First-principles data

With r2SCAN+rVV10, we obtain for Ag4Br5F2 (space group C2/m, no. 12) a calculated bandgap of 0.00 eV.
Calculations on MgCu2SiSSe3 (space group Cm) (-0.8% biaxial strain in the (001) plane) with DD-r2SCANH yield a calculated bandgap of 2.50 eV.
With hybrid DFT (HSE06), we obtain for hexagonal beryllium nitride a calculated bandgap of 4.69 eV. Measurements on Be3N2 (Ia-3) find a band gap of 3.8 eV (film, ellipsometry).
Calculations on Ag3VO4 (space group Pnma) with hybrid DFT (HSE06) yield a calculated bandgap of 2.35 eV.
Calculations on CdMg2Se3 (space group Cc, no. 9) with hybrid DFT (HSE06) yield a calculated bandgap of 2.84 eV.
Calculations on Bi2K2SeS3 (space group P1, no. 1) with hybrid DFT (HSE06) yield a calculated bandgap of 1.90 eV.
Calculations on C2H18CdN2O12S2 (space group P-1) (+1.6% biaxial strain in the (001) plane, other dimensions held) with DD-RSH-CAM yield a calculated bandgap of 9.80 eV.
Calculations on ZrAsTe (space group Immm, no. 71) with hybrid DFT (HSE06) yield a calculated bandgap of 0.00 eV.
Calculations on alpha-zinc pyrovanadate with DD-r2SCANH with spin-orbit coupling yield a calculated bandgap of 4.91 eV.
With r2SCAN+D3(BJ), we obtain for Cu2AgSbTe4 (space group I-42m, no. 121) ((110)-plane biaxial strain: +1.5%, cell clamped out of plane) a calculated bandgap of 0.00 eV.
Calculations on antiperovskite InLa3N (space group Pm-3m, no. 221) with hybrid DFT (HSE06) yield a calculated bandgap of 0.00 eV.
Calculations on GeS (space group Cmc21) with DD-RSH-CAM with spin-orbit coupling yield a calculated bandgap of 1.62 eV. In experiments on GeS (Pnma), the band gap is 1.8 eV (300 K).
Calculations on bismuth dioxide (BiO2) (space group P42/mnm, no. 136) with hybrid DFT (HSE06) yield a calculated bandgap of 0.00 eV. In the lab, BiO2 (monoclinic, C2/c) shows an optical gap of 2.0 eV (powder, UV-Vis diffuse reflectance).
Calculations on Al5Cr (space group P-62m, no. 189) with optB88-vdW yield a calculated bandgap of 0.00 eV.
With DFT (PBEsol), we obtain for YAlO3 (space group R-3) a calculated bandgap of 4.75 eV.
Calculations on NbMn2Sr3O9 (space group P-3m1, no. 164) with r2SCAN+U yield a calculated bandgap of 0.77 eV.
Calculations on Fe5VS8 (space group Pm, no. 6) with mBEEF yield a calculated bandgap of 0.00 eV.
With PBEsol+DMFT, we obtain for FeCa4 (space group Pm-3m, no. 221) (using the Ca4Pt cell parameters) a calculated bandgap of 0.00 eV.
Calculations on K2NiF4-type dicalcium silicate (space group I4/mmm, no. 139) with hybrid DFT (HSE06) yield a calculated bandgap of 6.13 eV.
Calculations on Co2TaB2 (space group I4/mmm, no. 139) with DFT (r2SCAN) yield a calculated bandgap of 0.00 eV.
With DD-r2SCANH, we obtain for lanthanum tantalate (LaTaO4) (space group I41/amd, no. 141) a calculated bandgap of 7.21 eV.
Calculations on CoPtGeSi (space group Pmn21, no. 31) with hybrid DFT (HSE06) yield a calculated bandgap of 0.00 eV.
With hybrid DFT (HSE06), we obtain for the (10-10) facet of AgAu3Pd3 (space group P63/m, no. 176) (12.9 Å thin film) a calculated bandgap of 0.00 eV.
With DFT (r2SCAN), we obtain for Cu2La2O2SeS (space group P4mm, no. 99) a calculated bandgap of 1.88 eV.
With SCAN, we obtain for AlTaO4 (space group Cmcm) a calculated bandgap of 4.57 eV.
Calculations on IrKSi (space group P4/nmm, no. 129) with r2SCAN+rVV10 yield a calculated bandgap of 0.00 eV.
Calculations on Al5P2Sb2As (space group P1) with GW (G0W0@r2SCAN) yield a calculated bandgap of 2.00 eV.
Calculations on TiCoPdSn (space group F-43m) with DFT (r2SCAN) yield a calculated bandgap of 0.00 eV.
With hybrid DFT (HSE06), we obtain for Sr4As2Te (space group Fd-3m, no. 227) a calculated bandgap of 1.87 eV.
Calculations on barium gallate (BaGa2O4) (space group Cc, no. 9) with DFT (r2SCAN) yield a calculated bandgap of 3.58 eV.
Calculations on Li2Cu2SiTe3Se (space group Pnma) with hybrid DFT (HSE06) yield a calculated bandgap of 1.66 eV.
Calculations on TaBiBa2O6 (space group Pmm2, no. 25) with MS2 yield a calculated bandgap of 1.94 eV. Measurements on TaBiBa2O6 (R-3) find a band gap of 3.2 eV (film, 40 nm, optical absorption).